DFT results

| crystal | space group | case | theory | remark | result | expt. |
|---|---|---|---|---|---|---|
| anatase (titanium dioxide) | - | under 2.5 GPa pressure | PET-OMAD-S (machine-learned potential) | - | volume 11.1 Å³ per atom | TiO2 (I41/amd) at ambient pressure: volume = 12.01 Å³/atom (diffraction) |
| rhombohedral ZrVO7P | R-3, no. 148 | - | r²SCAN | - | mass density 2.73 g cm⁻³; formation energy with respect to competing phases 3 meV per atom; cohesive energy 6.24 eV per atom | - |
| trigonal Sn2BO3Cl | P321, no. 150 | - | r2SCAN+rVV10 | - | magnetic moment per atom 0.00 Bohr magnetons per atom | - |
| orthorhombic Ga2RuU | Cmcm, no. 63 | - | r²SCAN | - | maximum local magnetic moment 1.75 Bohr magnetons; magnetization 0.35 T; magnitude of the spin polarisation P at the Fermi energy 15 %; lowest energy among non-FM spin configurations, referenced to FM 19 meV per magnetic atom | - |
| monoclinic MnCdCl4 | P2/m, no. 10 | free-standing 2D crystal, 1-layer | rev-vdW-DF2 | - | nearest-neighbor distance averaged over all atoms 2.559 angstrom; z_max − z_min of the atomic positions 2.889 angstrom; cell parameter a 3.744 angstrom; length of lattice vector b 6.522 angstrom | - |
| monoclinic Sn3BiSe4Br | Cm, no. 8 | - | HSE06 | - | calculated band gap Eg 0.79 eV | - |
| trigonal silver aluminum sulfide (AgAlS2) | P3m1, no. 156 | +0.75% [0001] uniaxial strain | PBEsol | - | polycrystalline shear wave velocity 2.820 km/s; Debye temperature (elastic) 358.9 K | - |
| KYTe2 | R-3m | - | PET-MAD-S 1.6 (machine-learned potential) | - | direction-averaged lattice contribution to the thermal conductivity at 300 K 3.179 W/m·K; κ_lat ⊥ c at 300 K 3.687 W/m·K; c-axis lattice thermal conductivity at 300 K 2.164 W/m·K; average lattice thermal conductivity of the isotopically pure crystal at 300 K 3.233 W/m·K | - |
| CaF2-type platinum dialuminide | - | - | PW91 | - | volume 17.6 Å³ per atom | volume = 17.20 Å³/atom (diffraction) |
| w-boron arsenide | - | - | HSE06 | - | calculated lowest direct bandgap 3.078 eV | BAs (F-43m): smallest direct gap = 4.12 eV (298 K, ellipsometry) |
| tetragonal GaInLi2Te4 | I-4, no. 82 | - | HSE06 with spin-orbit coupling | - | ΔEg (smallest vertical gap minus band gap, HSE06 with SOC) 0.00 eV; Eg(HSE06) − Eg(HSE06+SOC) 0.30 eV | - |
| hexagonal Hg2NaO2I | P6222, no. 180 | - | r²SCAN | - | ε∞ 4.97 | - |
| hexagonal InPt2Y | P63/mmc, no. 194 | - | HSE06 | - | magnetic moment per atom 0.00 Bohr magnetons per atom | - |
| trigonal Sn2KTe3 | P-3m1, no. 164 | - | r²SCAN | - | formation energy per atom -0.52 eV per atom | - |
| rhombohedral InLuF6 | R-3, no. 148 | - | r2SCAN+rVV10 | - | mass density 5.62 g cm⁻³; formation energy with respect to competing phases 69 meV per atom; cohesive energy 5.15 eV per atom | - |
| tetragonal VTi2O6 | I41/amd, no. 141 | - | r2SCAN+U | - | formation energy per atom -2.99 eV per atom | - |
| Cd6S5Se | P-4m2 | - | PBE+D3(BJ) | - | softest optical mode frequency at q = 0 (negative if unstable) 29.62 1/cm | - |
| monoclinic MoTiF6 | P21/c, no. 14 | - | r2SCAN+U | the magnetic order is undecided | magnetic moment per atom 0.50 Bohr magnetons per atom | - |
| triclinic Mn5Cs3O12 | P1, no. 1 | - | r2SCAN+U | - | mass density 3.88 g cm⁻³ | - |
| cubic RhMg2H6 | Fm-3m, no. 225 | - | r²SCAN | - | magnetic moment per atom 0.00 Bohr magnetons per atom | - |
| cubic MgDy3C | Pm-3m, no. 221 | - | r2SCAN+rVV10 | - | mass density 7.14 g cm⁻³; density of states at the Fermi level 0.39 per eV per atom | - |
| MgGeO3 | C2/m | -0.75% uniaxial strain along [100] | PBE | - | average electron effective mass 0.34 m_0 | - |
| tetragonal beryllium imide (BeNH) | P4/nmm, no. 129 | carriers: electrons | full matrix elements in PBEsol, on HSE06's bands | - | electron mobility calculated with full electron–phonon matrix elements 490 cm²/Vs | - |
| trigonal PbPtRhSb | P3m1, no. 156 | - | PBEsol with the coupling to phonons | - | electronic specific heat coefficient γ 7.06 mJ/(mol K²) | - |
| orthorhombic Ta3CN2 | Amm2, no. 38 | +0.5% equibiaxial strain in (010) | PBEsol | - | calculated band gap Eg 0.00 eV | - |
| orthorhombic NbTa2CaO6 | Immm, no. 71 | - | r²SCAN | - | volume 12.1 Å³ per atom | - |
| hexagonal ordered Co2Si0.5Ge0.5 | P-6m2, no. 187 | - | PBE | - | volume 11.1 Å³ per atom | - |
| tetragonal Rb2Br3ClF2 | I4mm, no. 107 | - | r²SCAN | - | mass density 3.43 g cm⁻³; formation energy with respect to competing phases 11 meV per atom; cohesive energy 2.57 eV per atom | - |
| hexagonal TiCoNaO4 | P-6, no. 174 | - | r²SCAN | - | magnetic moment per atom 0.00 Bohr magnetons per atom | - |
| orthorhombic Y3Ba2Si2O8F5 | Pba2, no. 32 | - | r²SCAN | - | mass density 4.77 g cm⁻³; formation energy with respect to competing phases 3 meV per atom; cohesive energy 6.47 eV per atom | - |
| ScYGaN3 | P3m1 | - | PBEsol | - | incompressibility 195 GPa | - |
| hexagonal AlTi2N | P63/mmc, no. 194 | under 5 GPa pressure | PBE | - | DOS near EF (about ±0.2 eV) 0.462 states/eV per atom | - |